rhombohedral potassium niobate in R3m, (0001) biaxial strain, ε = -0.75%
functional: GGA-PBE
calculated direct gap E_g,dir: 3.012 eV

BSeS in Aea2
functional: r²SCAN
formation energy from the elements: -0.1 eV atom⁻¹

ThHg2 in P6_3/mmc, (10-10) biaxial strain, ε = -1.2%
functional: r²SCAN
remark: without LO-TO splitting
highest phonon wavenumber at q = 0 (without LO–TO splitting): 133 1/cm

barium digermanide in P6/mmm
functional: r²SCAN
solar absorptance of a flat surface: 47 %
plasmonic quality factor −ε_1/ε_2 at 633 nm: 0.00
optical reflectivity at a wavelength of 633 nm: 34 %
daylight transmittance at a film thickness of 10 nm: 35 %
difference in %R between polarizations (λ = 633 nm): 28 points
middle principal plasma frequency normalised by the highest: 1

rock-salt zirconium carbide, under uniaxial strain of +1.5% in the [110] direction
functional: MACE-MPA-0 (machine-learned potential)
V/N: 13 Å³ per atom
lab value: unstrained ZrC (Fm-3m): volume = 12.98 Å³/atom (298 K, diffraction)

Lu2GeO5 in C2/c
functional: DD-r²SCANH with spin-orbit coupling
lowest direct band-to-band transition energy minus band gap in DD-r2SCANH: 0.00 eV

LaCu2Si2 in I4/mmm
functional: PET-MAD-S 1.6 (machine-learned potential)
V/N: 17 Å³ per atom

CaGaSi in P-6m2, wavelength: 480, thickness: 10
functional: r²SCAN, for the best-conducting or the mean polarisation
photon energy at which the imaginary part of the interband dielectric function reaches 1 (highest-conductivity polarization or polarization average): 0.83 eV

EuCuCl4 in Fddd
functional: r²SCAN+rVV10
formation energy from the elements: -1.9 eV atom⁻¹

InGa2As2Bi in P3m1
functional: PET-OMat-S (machine-learned potential)
lowest zone-center optical phonon frequency (negative if imaginary): 28.55 1/cm

chromium oxyhydroxide in Pmn2_1
functional: r²SCAN
shear modulus of elasticity: 114.6 GPa
Young's modulus: 284 GPa

Rb4YCr2F12 in I4_1md
functional: r²SCAN+U
maximal altermagnetic spin-splitting energy: 0.24 eV
average altermagnetic (AM) splitting of opposite-spin bands: 0.092 eV
energy by which the lowest altermagnetic ordering is favored over its best non-AM competitor: 5.4 meV per magnetic atom

KF3 in P4/mbm
functional: r²SCAN+rVV10
net magnetization: 0.0 μB/atom

TiGeO4 in F-43m, pressure: 4.5 GPa
functional: rigid-ion Morse (force field)
lowest zone-center optical phonon frequency (negative if imaginary): -84.93 1/cm

HfPd2Ga in Fm-3m
functional: GGA-PBEsol
ρ: 12.05 g cm⁻³
average nearest-neighbor distance ⟨d_NN⟩: 2.743 Å
a-axis lattice constant: 6.335 Å
average distance from the Ga site to its 8 nearest neighbors: 2.743 Å

Sc3AsO6 in P-3
functional: r²SCAN+D4
ρ: 3.90 g cm⁻³
signed distance to the hull of all other phases (positive above): 49 meV/atom

NaPdTl2 in P4/mmm
functional: r²SCAN
ρ: 9.72 g cm⁻³
atomisation energy per atom: 2.54 eV atom⁻¹
density of states at the Fermi level: 0.354 per eV per atom

Li3CoNi3Al7 in R3m
functional: r²SCAN
minimum over directions of the r2SCAN phonon-limited resistivity ρ at 300 K: 8.07 micro-ohm cm
r2SCAN electrical resistivity anisotropy ratio (max/min): 2.09
r2SCAN electron-phonon resistivity at 77 K in the Ziman approximation: 0.84 micro-ohm cm
temperature coefficient of the phonon-limited resistivity at 300 K in r2SCAN: 0.415 % per K
τ_Drude (300 K, r2SCAN): 19.9 fs
unscreened plasma frequency ω_p from the r²SCAN functional: 5.02 eV

WMoC in P3m1
functional: LDA
V/N: 12 Å³ per atom

Ga2InP3 in P3m1
functional: GGA-PBE
formation energy from the elements: -0.3 eV atom⁻¹

Li2AuAlAs2 in Ibam, gap: HSE06, wavelength: 589, thickness: 500
functional: r²SCAN+rVV10 with independent particles and HSE06's gap, at long wavelengths
zero-frequency IPA refractive index n(0): 3.59
long-wavelength birefringence in the independent-particle approximation: 0.765

Sr2HgUO6 in P2_1/c, temperature: 300
functional: Boltzmann equation in PET-OMat, on a structure that the potential relaxed and DFT didn't
proportion of lattice thermal conductivity due to interband phonon tunnelling at 300 K (Boltzmann transport, machine-learned interatomic potential): 15 %
fractional four-phonon scattering rate Γ_4/Γ_tot of heat-carrying phonons at 300 K from the Boltzmann transport equation (BTE) using an ML interatomic potential: 18 %
MFP below which phonons contribute 50% of κ_lat at 300 K (ML potential, BTE): 12.5 nm

beta-tellurium trioxide
functional: r²SCAN+rVV10
splitting between the top two valence bands at the VBM: 0.13 eV
smallest vertical gap to the next band up among states near the conduction band edge: 4.98 eV
minimum energy spacing between the highest and second-highest valence bands near the band edge: 0.00 eV
energy separation between the CBM and the opposite-spin conduction band edge: 0.00 eV
abs(E_v↑ − E_v↓): 0.00 eV

A15 V3Sb
functional: r²SCAN
V/N: 15 Å³ per atom
lab value: volume = 14.71 Å³/atom (diffraction)

NpIr2Si2 in I4/mmm
functional: r²SCAN
V/N: 17 Å³ per atom

Cr5As3 in Pnma
functional: r²SCAN+rVV10
shear modulus of elasticity: 30 GPa
Young's modulus: 82 GPa

CsCl-type thallium bromide in Pm-3m
functional: vdW-DF-cx
V/N: 30 Å³ per atom
lab value: volume = 31.52 Å³/atom (diffraction)

potassium hexafluorotantalate in Fm-3m
functional: GGA-PBEsol
net magnetization: 0.0 μB/atom

NaLaW2O6 in Fm-3m
functional: r²SCAN
net magnetization: 0.0 μB/atom

potassium metasilicate in Cmc2_1
functional: GGA-PBE
ρ: 2.46 g cm⁻³
signed distance to the hull of all other phases (positive above): 14 meV/atom
atomisation energy per atom: 4.92 eV atom⁻¹
lab value: K2SiO3 (phase not stated): density = 2.27 g/cm³

TiH in P-42m
functional: GGA-PBEsol
ρ: 4.28 g cm⁻³
density of states at the Fermi level: 0.77 per eV per atom

polonium in Pm-3m, (310) slab
functional: r²SCAN+rVV10
γ_surf: 0.4 J/m^2